DFT results

[r²SCAN with HSE06 band edges] Ba4SrO5 [I4/m], N on O's site, site 2b at 0 0 0.5: FWHM at room temperature of the luminescence from hole capture by a centre of charge -1 = 0.51 eV
[r2SCAN] Mg5Pd2 [P63/mmc]: incompressibility = 67 GPa
[r²SCAN+rVV10] Cs2PuCl4 [I4/mmm]: net magnetization = 0.86 μB per atom
[r2SCAN] SrNiGe [Pnma]: average net Bader charge per Sr atom = 1.37 e, average net Bader charge per Ni atom = -0.53 e, average net Bader charge per Ge atom = -0.83 e
[r²SCAN+rVV10] HfZrBiSb [P-6m2]: avg. Bader vol. (Hf) = 16.4 Å3, avg. Bader vol. (Zr) = 16.7 Å3, avg. Bader vol. (Bi) = 34.9 Å3, avg. Bader vol. (Sb) = 32.5 Å3
[r2SCAN] BaSr6Mg2 [C2/m]: modulus of rigidity = 8.1 GPa, Young's modulus E = 20.1 GPa, ν = 0.25, crystal density = 2.66 g/cm^3, bulk modulus −V(∂P/∂V) = 13.2 GPa, universal anisotropy index (5G_V/GR + KV/KR − 6) = 0.83
[LDA] delta-TiN: atomic volume = 9.1 Å³ per atom; vs lab value: volume 9.51 Å³/atom (diffraction)
[r2SCAN] NiRh2InC [P4/mmm]: 400–700 nm absorption cross section per volume of a sphere in water in the small-particle limit = 17 μm²/μm³, 700–1350 nm absorption cross section per volume of a sphere in water in the small-particle limit = 5.7 μm²/μm³
[r2SCAN] ordered Ta1.5Nb1.5Sn [Pmm2]: atomic volume = 18.6 Å³ per atom
[r2SCAN] LaRhIrGa2 [I-4m2]: bare Drude plasma energy = 4.41 eV, lowest unscreened intraband plasma energy over electric-field directions = 3.43 eV, first (lowest) plasmon energy = 6.34 eV, solar absorptance of an opaque sample = 43 %, T_vis of a 10 nm film = 24 %, width of the energy range where the principal components of Re ε differ in sign = 0.00 eV
[r²SCAN+rVV10] W2SnTe4Se2 [P3m1]: crystal density = 8.027 g/cm^3, nearest-neighbor distance averaged over all atoms = 2.727 Å, a-axis lattice constant = 3.617 Å, length of lattice vector c = 21.09 Å, Sn-site bond length averaged over the 6 nearest neighbours = 2.709 Å
[r²SCAN with HSE06 band edges] theta-Al2O3, titanium on the aluminum site, Wyckoff position 4i (0.34, 0, 0.18): FWHM at room temperature of the luminescence from hole capture by a centre of charge 0 = 0.76 eV